formula, symmetry, lab value, theory, result
Co2RhNi3Sc6, "Immm, no. 71", -, DFT (PBEsol), min. optical phonon freq. at Γ (imag. as negative) 96.99 cm^-1
columbite-type SnO2, -, "bulk modulus 208 GPa (powder, X-ray diffraction in a diamond anvil cell)", DFT (r2SCAN), K_0 200 GPa
InTa3O9, P21/m, -, DFT (r2SCAN), K_0 127 GPa
Zr3Fe2Cu2P4, P-3m1, -, PBEsol+DMFT, maximum long-time d-shell magnetic moment in the paramagnetic phase 0.306 μB; maximum instantaneous local moment of a d shell 1.740 μB